{"compound": "AcPd2Zn2", "space_group": "I4/mmm", "method": "r²SCAN", "net magnetic moment μ [Bohr magnetons per atom]": 0.0}
{"compound": "Co5S4Br2", "space_group": "P-3m1, no. 164", "method": "r2SCAN+rVV10", "net magnetic moment μ [Bohr magnetons per atom]": 0.0}
{"compound": "Ag2ZrBr6", "space_group": "P-31c, no. 163", "method": "r2SCAN+rVV10", "cell volume per atom [A^3/atom]": 28}
{"compound": "tetragonal KNbO3", "method": "r2SCAN+rVV10", "cell volume per atom [A^3/atom]": 13, "measured": "volume 12.98 Å³/atom (diffraction)"}